Calculated properties

## MnBeZn2O4 in I-42m, on the lattice of MgBeZn2O4
PBE0 results
lowest optical phonon frequency at Γ (imaginary shown as negative): 147.0 cm^-1

## Bi4As3S in Pm
r²SCAN+rVV10 results
total DOS at the Fermi energy calculated with SOC: 0.34 per eV per atom

## Ge3AsP2 in C2/m
r²SCAN+rVV10 results
shortest Ge–P bond length: 2.34 Å
shortest Ge–As bond length: 2.44 Å

## KNaAsH in P3m1
DFT (r2SCAN) results
mass per unit volume: 2.321 g/cm3
mean nearest-neighbour distance: 2.260 Å
unit-cell parameter a: 5.085 Å
unit-cell parameter c: 4.410 Å
average distance from the As site to the atoms in its nearest-neighbour shell: 1.543 Å

## Te2Se in P63mc, +3% uniaxial strain along [0001]
r²SCAN+D3(BJ) results
average electron effective mass: 0.13 m_e

## BaGeSiS4 in P21/m, K replacing Ba
hybrid DFT (HSE06) results
remark: further charges may be stable
E(-/0) - E_VBM: 0.58 eV
E_CBM - E(-/0): 2.81 eV

## Ba5SrO6 in C2/m, Tm on Sr's site, in the growth that favours it most
r²SCAN with HSE06 band edges results
remark: further charges may be stable
charge-state +1 formation energy (EF at the VB maximum): -3.03 eV
charge-state 0 formation energy (EF at the VB maximum): 0.45 eV

## TeSe2 in R-3m, Br replacing Se, in the growth that favours it most
r²SCAN+rVV10 with HSE06 band edges results
charge-state +1 formation energy (EF at the VB maximum): 0.16 eV
charge-state 0 formation energy (EF at the VB maximum): 0.57 eV

## cubic double perovskite strontium chromium rhenium oxide, (110) surface, outermost layer a half-occupied layer of O, subsurface Sr2CrReO2
DFT (r2SCAN) results
surface formation energy: 1.48 J m-2

## Fe3Ge in Fm-3m, +2.4% uniaxial strain along [111], other dimensions held
DFT (PBEsol) results
net spin moment: 1.30 Bohr magnetons per atom
observed: unstrained Fe3Ge (Fm-3m): saturation moment per atom = 1.323 μB (saturation magnetisation)

## SrAl2S4 (strontium thioaluminate) in Fddd, Si replacing Al, site 32h at 0.12 0.26 0.75
DD-RSH-CAM results
remark: further charges may be stable
E(-/+) - E_VBM: 4.12 eV
E_CBM - E(-/+): 1.60 eV
E(3-/-) - E_VBM: 5.32 eV
E_CBM - E(3-/-): 0.40 eV

## SmOF (samarium oxyfluoride) in Pnma, (010) surface, 7.4 Å film
PET-OMat-S (machine-learned potential) results
surface formation energy: 0.90 J m-2

## IrCoPtAl in P4mm, (110) surface, 5.9 Å film
DFT (LDA) results
density of states within about 0.2 eV of the Fermi energy: 1.159 states/eV per atom
near-EF spin polarization: -52.50 %
largest local magnetic moment (spin contribution): 1.931 μ_B

## HfZr3O8 in P1, Cl replacing O, site 1a at 0.34 0.36 0.4, in the growth that favours it most
r²SCAN with HSE06 band edges results
charge-state +1 formation energy (EF at the VB maximum): -1.78 eV
charge-state 0 formation energy (EF at the VB maximum): 2.98 eV

## ZrScP4 in P6/mmm
RPA@r²SCAN results
formation energy from the elements: -0.36 eV/atom

## Ca6Mg2N in Fm-3m
DFT (r2SCAN) results
shear modulus G: 14.9 GPa
E: 38.0 GPa
Poisson's ratio ν: 0.28
mass per unit volume: 1.83 g/cm3
bulk modulus under hydrostatic loading: 28.3 GPa
A^U: 2.8

## Sr4CaO5 in I4/m, La replacing Ca, in the growth that favours it most
r²SCAN with HSE06 band edges results
remark: further charges may be stable
charge-state +1 formation energy (EF at the VB maximum): -4.16 eV
charge-state 0 formation energy (EF at the VB maximum): 0.71 eV

## cubic yttrium oxide, defect pair of an Y-site vacancy and Si replacing Y
DFT (r2SCAN) results
remark: Si_Y–v_Y(+2) can rearrange into a lower defect; the host may rearrange around Si_Y–v_Y(+2); a lower state of Si_Y–v_Y(+2) may be missing; the host may rearrange around v_Y(+1)
binding energy of the complex (Si_Y[+] + V_Y[+] ⇌ (Si_Y-V_Y)[2+], positive if bound): 0.55 eV

## WSeS (tungsten sulfoselenide) in P321
optB86b-vdW results
energy barrier for interlayer sliding: 0.11 meV/Å²
barrier height for layer gliding (at the higher-barrier gap where there are two): 0.16 meV/Å²

## Ce4ThN5H4 in I-4
DFT (r2SCAN) results
magnetic moment on the cerium atom: 0.22 μ_B

## RbNaBr2 in R-3m
r²SCAN+rVV10 results
ΔE_hull: 29 meV per atom
cohesive energy (E_coh): 3.10 eV/atom
mass per unit volume: 3.45 g/cm3

## TiSn3S4Te4 in C2/m, neutral Te-site vacancy (next to 2 Sn, 1 Te and 1 Ti), 36-atom cell, from the pure elements
hybrid DFT (HSE06) results
remark: doubtful: it includes the strain energy of another functional's geometry
energy of formation: 0.25 eV

## HgCd2O3 in R-3m, interstitial H
hybrid DFT (HSE06) results
E(0/+) - E_VBM: 1.30 eV
E_CBM - E(0/+): 0.02 eV

## Ba2Ag3Sn5 in P-4m2
DFT (r2SCAN) results
interband ε2 at 3 eV: 12
interband ε2 at 5 eV: 5.1